DFT results

compound  space group  system  functional  remark  result  experiment
MgCu6Al6  Immm, orthorhombic  -  DFT (r2SCAN)  -  energy above hull 23 meV/atom; cohesive energy 3.81 eV/atom; states at Fermi level 0.28 per eV per atom; unenhanced Sommerfeld coefficient 8.6 mJ/(mol K²); density 5.22 g/cm³  -
Ge0.47Se0.37As0.16 glass  -  -  r2SCAN+rVV10  a learned potential made the glass  vibrational entropy at 300 K 4.59 k_B per atom; zero-point energy 28.3 meV/atom  -
Fe3As  Pm-3m, cubic  -  DFT (r2SCAN)  -  energy above hull 7 meV/atom; cohesive energy 4.27 eV/atom; states at Fermi level 0.39 per eV per atom; unenhanced Sommerfeld coefficient 3.64 mJ/(mol K²); density 7.89 g/cm³  -
NbO(AsO4)  Pnma  -  r2SCAN, harmonic  -  ratio of the lowest phonon gap's upper edge to its lower (1 if there is no gap) by r2SCAN 1.34; zero-point energy by r2SCAN 76.8 meV per atom; vibrational entropy at 298 K by r2SCAN 132.3 J/(mol K)  -
Zr2WN2  P4/nmm  -  r2SCAN, harmonic, at constant volume  -  harmonic heat capacity at 298 K by r2SCAN 100.5 J/(mol K)  -
Sr3Ca4Mg  P4/mmm, tetragonal  -  DFT (r2SCAN)  -  energy above hull 33 meV/atom; cohesive energy 1.93 eV/atom; states at Fermi level 1.13 per eV per atom; unenhanced Sommerfeld coefficient 21.36 mJ/(mol K²); density 2.06 g/cm³  -
LaCu5P3  Cmcm, orthorhombic  -  DFT (r2SCAN)  -  energy above hull 2 meV/atom; cohesive energy 4.24 eV/atom; states at Fermi level 0.25 per eV per atom; unenhanced Sommerfeld coefficient 5.40 mJ/(mol K²); density 6.79 g/cm³  -
BiB4O6(OH)3  P-1  -  r2SCAN+rVV10  -  isochoric heat capacity (50 K) 41 J/(mol K); isochoric heat capacity (100 K) 87 J/(mol K); isochoric heat capacity (200 K) 158 J/(mol K); isochoric heat capacity (298 K) 214 J/(mol K); isochoric heat capacity (600 K) 316 J/(mol K); isochoric heat capacity (1000 K) 367 J/(mol K)  -
Mg4PtAg2  R-3m  -  DFT (r2SCAN)  -  energy above hull 71 meV/atom; cohesive energy 2.98 eV/atom; states at Fermi level 0.36 per eV per atom; unenhanced Sommerfeld coefficient 5.88 mJ/(mol K²); density 6.35 g/cm³; formation energy with spin-orbit coupling -0.356 eV/atom  -
ZrMoN  P4/nmm, tetragonal  -  r2SCAN, quasi-harmonic to first order, at constant pressure, with the electrons' part, if any  -  heat capacity at constant pressure at 300 K by r2SCAN 63.6 J/(mol K)  -
MgCo2BiO6  R3, rhombohedral  biaxially strained by -3% in the (0001) plane  PBEsol+DMFT  -  electronic heat capacity coefficient γ 12.76 mJ/(mol K²)  -
Ca2Y  Cmcm, orthorhombic  -  DFT (r2SCAN)  -  energy above hull 65 meV/atom; cohesive energy 2.70 eV/atom; states at Fermi level 0.99 per eV per atom; unenhanced Sommerfeld coefficient 6.99 mJ/(mol K²); density 2.41 g/cm³  -
CaLaNi2Si4  Amm2, orthorhombic  -  PBEsol+DMFT  -  electronic heat capacity coefficient γ 7.400 mJ/(mol K²)  -
SrCu2F6  Pnma, orthorhombic  -  PET-OMat, harmonic, at constant volume, on a structure that the potential relaxed and DFT didn't  -  harmonic heat capacity at 298 K by a learned potential 198.9 J/(mol K)  -
Ni2MnGe  P4/mmm  -  DFT (r2SCAN)  -  energy above hull 50 meV/atom; cohesive energy 4.36 eV/atom; states at Fermi level 0.44 per eV per atom; unenhanced Sommerfeld coefficient 4.12 mJ/(mol K²); density 8.40 g/cm³  -
monoclinic ZrO2  P2_1/c, monoclinic  -  PET-OMAD-S (machine-learned potential)  -  lowest optical phonon at the zone centre (negative if imaginary) 103.5 cm⁻¹; mean linear thermal expansion coefficient at 300 K 3.951 10⁻⁶/K; mean Grüneisen parameter at 300 K 0.603; heat capacity at constant pressure at 300 K 57.18 J/(mol K); entropy at 298.15 K 51.36 J/(mol K)  linear thermal expansion coefficient = 8 10⁻⁶/K (monoclinic, approximate), heat capacity = 56.19 J/(mol K) (298.15 K, evaluated compilation), standard entropy = 12.03 cal/(mol K) (α, 298 K)
NaTa3O8  Ibam, orthorhombic  -  DFT (r2SCAN)  -  isochoric heat capacity (50 K) 36 J/(mol K); isochoric heat capacity (100 K) 96 J/(mol K); isochoric heat capacity (200 K) 179 J/(mol K); isochoric heat capacity (298 K) 223 J/(mol K); isochoric heat capacity (600 K) 275 J/(mol K); isochoric heat capacity (1000 K) 289 J/(mol K)  -
Fe22ZnC6  Fm-3m, cubic  -  DFT (r2SCAN)  -  energy above hull 103 meV/atom; cohesive energy 5.06 eV/atom; states at Fermi level 0.46 per eV per atom; unenhanced Sommerfeld coefficient 31.0 mJ/(mol K²); density 7.78 g/cm³  -
Li2Pd3Ag4  C2/m  -  DFT (r2SCAN)  -  energy above hull 22 meV/atom; cohesive energy 3.19 eV/atom; states at Fermi level 0.30 per eV per atom; unenhanced Sommerfeld coefficient 6.39 mJ/(mol K²); density 9.03 g/cm³  -
Cr5Ir(110) surface  P4/mmm, tetragonal  film thickness 4.0 Å  PBEsol+DMFT  -  electronic heat capacity coefficient γ 24.348 mJ/(mol K²)  -
BaSrSb4  Pm  -  r2SCAN+rVV10  -  energy above hull 3 meV/atom; cohesive energy 3.42 eV/atom; states at Fermi level 0.06 per eV per atom; unenhanced Sommerfeld coefficient 0.84 mJ/(mol K²); density 5.87 g/cm³; formation energy with spin-orbit coupling -0.861 eV/atom  -
PtRh  R-3m, rhombohedral  -  PET-OMAD-S (machine-learned potential)  -  entropy at 298.15 K 69.42 J/(mol K)  -
Rb2PaPuSe4  P2/m, monoclinic  -  r2SCAN+rVV10  -  energy above hull 8 meV/atom; cohesive energy 4.58 eV/atom; states at Fermi level 0.63 per eV per atom; unenhanced Sommerfeld coefficient 11.84 mJ/(mol K²); density 6.33 g/cm³; formation energy with spin-orbit coupling -1.677 eV/atom  -
BaSrSn2  Pmc21  -  DFT (r2SCAN)  -  energy above hull 27 meV/atom; cohesive energy 3.38 eV/atom; states at Fermi level 0.34 per eV per atom; unenhanced Sommerfeld coefficient 3.24 mJ/(mol K²); density 5.15 g/cm³; formation energy with spin-orbit coupling -0.795 eV/atom  -
TaCo2Al  Fm-3m  +1% biaxial strain in the (001) plane, other dimensions held  PBEsol+DMFT  -  electronic heat capacity coefficient γ 20.996 mJ/(mol K²)  -
NbB4  C2/m  -  PBEsol+DMFT  -  electronic heat capacity coefficient γ 3.750 mJ/(mol K²)  -
NbZr3Se6Te2  P3m1, trigonal  -  PBEsol+DMFT  -  electronic heat capacity coefficient γ 14.21 mJ/(mol K²)  -
Ca2YZn4Si4  Immm, orthorhombic  -  DFT (r2SCAN)  -  energy above hull 5 meV/atom; cohesive energy 3.49 eV/atom; states at Fermi level 0.32 per eV per atom; unenhanced Sommerfeld coefficient 8.2 mJ/(mol K²); density 4.31 g/cm³  -
Li2UO4  Pnma  -  DFT (r2SCAN)  -  isochoric heat capacity (50 K) 19.6 J/(mol K); isochoric heat capacity (100 K) 54.6 J/(mol K); isochoric heat capacity (200 K) 109.2 J/(mol K); isochoric heat capacity (298 K) 136.5 J/(mol K); isochoric heat capacity (600 K) 163.1 J/(mol K); isochoric heat capacity (1000 K) 170.1 J/(mol K)  -
RhPtPd2Ga2  Pmc21  -  PBEsol+DMFT  -  electronic heat capacity coefficient γ 5.580 mJ/(mol K²)  -
LaScIn2  Fm-3m  -  DFT (r2SCAN)  -  energy above hull 71 meV/atom; cohesive energy 3.73 eV/atom; states at Fermi level 0.55 per eV per atom; unenhanced Sommerfeld coefficient 5.20 mJ/(mol K²); density 6.41 g/cm³  -
Cr3Cu  Pm-3n  -  PBEsol+DMFT  -  electronic heat capacity coefficient γ 13.024 mJ/(mol K²)  -